DFT results

At the r2SCAN level, Ti6VGa (space group Amm2) shows a Ga 4p electron count per atom (filled states) of 2.9 and a DOS-weighted average of E − E_F over occupied Ga 4p states of -2.47 eV.
According to r2SCAN+rVV10, C7H7BrN2O (space group P-1) has a shear modulus of 5.5 GPa, an E of 14.7 GPa, a negative ratio of transverse to axial strain of 0.33, a ρ_calc of 1.93 g/cc, a bulk modulus B of 13.7 GPa and an A_U of 4.7.
According to r2SCAN, LaPd5InP2 (space group P4/mmm) has a 11 component of the elastic stiffness tensor in Voigt notation of 198 GPa, a 12 component of the elastic stiffness tensor in Voigt notation of 99.0 GPa, a 13 component of the elastic stiffness tensor in Voigt notation of 126 GPa, a 33 component of the elastic stiffness tensor in Voigt notation of 182 GPa, a 44 component of the elastic stiffness tensor in Voigt notation of 59.9 GPa and a 66 component of the elastic stiffness tensor in Voigt notation of 35.2 GPa.
At the rSCAN level, BaCuZn2 (space group R3m) shows a density of states within about 0.2 eV of the Fermi energy of 0.555 states/eV per atom, a Fermi velocity averaged over the Fermi surface of 5.639 10⁵ m/s and a ΔE relative to Cmcm of 4.10 meV atom⁻¹.
At the HSE06 level, interstitial H next to interstitial H in wurtzite BeO (space group P63mc) shows a trap level E_t − E_v (2+/0) of 3.99 eV, a trap depth E_c − E_t (2+/0) of 5.59 eV, a trap level E_t − E_v (0/2-) of 6.91 eV and a trap depth E_c − E_t (0/2-) of 2.67 eV.
According to r2SCAN, Ti3Cu4In (space group P4/mmm) has an atomic volume of 15 Å³/atom.
According to r2SCAN, LaWBO6 (space group P21) (remark: signs depend on the cell's orientation) has an e14 coefficient of -0.10 C/m2, an e16 coefficient of -0.21 C/m2, an e21 coefficient of -0.06 C/m2, an e22 coefficient of -1.58 C/m2, an e23 coefficient of 0.18 C/m2 and an e25 coefficient of 0.08 C/m2.
According to r2SCAN, MgPb2SnSe4 (space group C2/m) (at 1 GPa) has a frequency of the lowest Γ-point optical mode (negative values denote imaginary frequencies) of 47.79 1/cm.
At the r2SCAN level, Na6CrH8 (space group Fm-3m) shows a magnetisation μ_0M of 0.23 T and a spin polarization of the density of states at the Fermi level of 75 %.
At the r2SCAN with HSE06 band edges level, the interface between TiPt8 and GaN(000-1) (remark: this method failed its lab check) shows a Schottky barrier to the conduction band of 0.46 eV and a Schottky barrier to the valence band of 2.69 eV.
At the r2SCAN level, Y2ScAg (space group P4/mmm) shows a magnetisation μ_0M of 0.25 T and a spin polarization of the density of states at the Fermi level of 33 %.
According to HSE06, Al on the Si site (Al_Si) in sanbornite (barium disilicate) has a trap level E_t − E_v (0/-) of 1.68 eV and a trap depth E_c − E_t (0/-) of 4.92 eV.
According to r2SCAN+rVV10, Mg2SeS (space group R-3m) has a ρ_calc of 3.51 g/cc, a decomposition energy ΔE_d (compound minus competing phases) of 13 meV atom⁻¹ and an atomization energy per atom of 3.93 eV atom⁻¹.
According to r2SCAN, Ca8ZnSn2 (space group C2/m) has a 44 component of the elastic stiffness tensor in Voigt notation of 24.6 GPa, a 55 component of the elastic stiffness tensor in Voigt notation of 8.0 GPa, a 66 component of the elastic stiffness tensor in Voigt notation of 27.1 GPa, a 15 component of the elastic stiffness tensor in Voigt notation of -6.5 GPa, a 25 component of the elastic stiffness tensor in Voigt notation of 2.0 GPa and a 35 component of the elastic stiffness tensor in Voigt notation of -3.0 GPa.
According to r2SCAN+rVV10, Na4SnSe4 (space group P-421c) (at 300 K) has a κ_L,a of 0.88 W/mK, a b-axis lattice thermal conductivity of 0.88 W/mK and a lattice thermal conductivity along the c axis of 0.86 W/mK.
According to r2SCAN+U, CrP3O9 (chromium metaphosphate) (space group Cc) has an atomic volume of 12 Å³/atom. Measurements on CrP3O9 (Cc) find a volume of 11.93 Å³/atom (diffraction).